DFT results

triclinic Rb2PbHgI6 (#1) | r2SCAN+rVV10 | EFG tensor eigenvalue Vzz for Pb: 23.4 ×10²¹ V/m² | Pb quadrupolar asymmetry parameter ηQ: 0.57
Sc6Bi2PS3 (C2/m) | PET-OMAD-S (machine-learned potential) | softest optical mode frequency at q = 0 (negative if unstable): 71.09 cm⁻¹
coloradoite (mercuric telluride), uniaxial [110] strain of -1% | PET-MAD-S 1.6 (machine-learned potential) | volume per atom: 35.5 A^3/atom [experiment: unstrained HgTe (F-43m): volume 33.85 Å³/atom (diffraction)]
rhombohedral Y8GaAs3Se4 (#166) | r2SCAN | occupation n_4d per Y atom: 2.0 | occupation n_4s per Ga atom: 1.2 | mean energy of the filled gallium 4s states measured from the Fermi level: -6.14 eV | occupation n_4p per Ga atom: 2.6 | mean energy of the filled gallium 4p states measured from the Fermi level: -1.18 eV | occupation n_4s per As atom: 1.5
orthorhombic MgMnSnO4 (#74), temperature: 300 K | r2SCAN+U | a-axis κph within one 100 nm crystallite: 7.2 W m⁻¹ K⁻¹ | b-axis κph within one 100 nm crystallite: 9.2 W m⁻¹ K⁻¹ | intragranular κ_lat along the c axis (grain size 100 nm): 6.8 W m⁻¹ K⁻¹
cubic Sc3Zn3O (100) surface (#227), outermost layer 4 Sc, subsurface Sc | r2SCAN | work function Φ: 3.23 eV
LaBS3 (P21/m) | HSE06 | calculated smallest direct gap: 2.24 eV | calculated band gap with SOC: 2.22 eV [experiment: LaBS3 (Pna21): band gap 3.18 eV]
Ga0.6Sn0.16In0.13Zn0.11O1.52 glass | r2SCAN (remark: a learned potential made the glass) | dielectric constant κ (static): 12.823
tetragonal MoSn2 (#140), germanium-for-tin substitution, sublattice concentration 1/16 | HSE06 | density of electronic states g(E) within roughly 0.4 eV on either side of the Fermi level: 0.281 states/eV per atom
cubic V2MoRu (#225) | r2SCAN | enthalpy of formation: -0.31 eV atom⁻¹
orthorhombic CsInO (#64) | r2SCAN+rVV10 | solar absorptivity of the opaque material: 67 % | width of the hyperbolic frequency range: 1.44 eV | ⟨ε2^inter⟩ (800–2500 nm): 9.5
beta-MoGe2 (I4/mmm) | HSE06+SOC | intrinsic Seebeck coefficient at 300 K: 2 μV/K | intrinsic Seebeck coefficient at 600 K: -4 μV/K | intrinsic Seebeck coefficient at 900 K: -15 μV/K
tetragonal Ta4PtNi (101) surface (#124), d_slab = 5.9 Å | r2SCAN+rVV10 | E_surf: 3.10 J/m2
CsCeSnS4 (P21/m) | r2SCAN+rVV10 | VBM-referenced center of mass of the occupied Sn 5s partial DOS: -9.36 eV | occupation n_5p per Sn atom: 2.0 | occupation n_3p per S atom: 4.7 | VBM-referenced center of mass of the occupied S 3p partial DOS: -2.89 eV
alpha-cobalt(II) orthosilicate | vdW-DF-cx | Co spin magnetic moment ms: 2.42 μ_B [experiment: ordered moment 3.3 μB (olivine, for Co, neutron diffraction)]
cubic Fr2NaGaF6 (#225) | HSE06 | volume per atom: 17.7 A^3/atom
Co2GeO3 (P-1) | r2SCAN+U | total magnetic moment per atom: 0.00 μ_B/atom
tetragonal Al4CON2 (#121), n-type conduction | r2SCAN+SOC | maximum PF/τ at 300 K: 2.7 ×10¹⁰ W/(m K² s) | maximum PF/τ at 600 K: 8.8 ×10¹⁰ W/(m K² s) | maximum PF/τ at 900 K: 20 ×10¹⁰ W/(m K² s)
orthorhombic gallium ferrite | r2SCAN+U and HSE06 (remark: signs depend on the cell's orientation) | piezoelectric modulus d15: -6.2 pC/N | piezoelectric modulus d24: -1.2 pC/N | piezoelectric modulus d31: 0.1 pC/N | piezoelectric modulus d32: 3.3 pC/N | piezoelectric modulus d33: -3.9 pC/N
orthorhombic BaGa2Se4 (#66) | PET-OMat-S (machine-learned potential) | enthalpy of formation: -1.09 eV atom⁻¹
hexagonal ordered ScSb0.5P0.5 (#194) | r2SCAN | volume per atom: 22.0 A^3/atom
MnPt4 (I4/m) | r2SCAN | volume per atom: 15.1 A^3/atom
rhombohedral Ba2Pt3O8 (#166), temperature: 300 K | r2SCAN | frequency at 50% cumulative lattice thermal conductivity: 55 cm⁻¹ | frequency at 90% cumulative lattice thermal conductivity: 192 cm⁻¹
triclinic GaPSeS3 (#1), fluorine-for-sulfur substitution, under growth conditions most conducive to the defect, on the 1a site at (0.59, 0.66, 0.74) | r2SCAN with HSE06 band edges | charge-state +1 formation energy (EF at the VB maximum): -0.21 eV | charge-state 0 formation energy (EF at the VB maximum): 1.24 eV | charge-state -1 formation energy (EF at the VB maximum): 2.87 eV
β-dichromium nitride (#162), at a pressure of 8 GPa | LAK | density of electronic states g(E) within roughly 0.2 eV on either side of the Fermi level: 0.976 states/eV per atom
AlGaAs2(110) contacted by V2H | r2SCAN | interface energy: 1.02 J/m2
monoclinic SrMg11Al (#12) | r2SCAN | lightness (L*): 93 | CIELAB red-green coordinate a*: 0.00 | CIELAB b*: 0.00 | CIELAB chroma: 0.00
cubic silver hexafluoroantimonate(V) (#206), n-type conduction | r2SCAN+SOC | thermoelectric power (TEP) at 900 K with doping of 1e+18 per cubic centimetre: -561 μV/K | thermoelectric power (TEP) at 900 K with doping of 1e+19 per cubic centimetre: -364 μV/K | thermoelectric power (TEP) at 900 K with doping of 1e+20 per cubic centimetre: -177 μV/K
tetragonal Nb2FePd (#123) | r2SCAN | width of the hyperbolic frequency range: 0.00 eV | ⟨ε2^inter⟩ (800–2500 nm): 59
monoclinic K4Na2Si6O15 (10-1) surface (#15), outermost layer K, subsurface K, Na, O, O, O and Si, from the bulk band edges | HSE06 | surface electron affinity χ: -1.54 eV
SrMg2O3 (P21/m) | r2SCAN | enthalpy of formation: -2.89 eV atom⁻¹
cubic WFe5 (#216) | r2SCAN+SOC | orbital moment μL of W for spins parallel to the a axis: -0.010 μ_B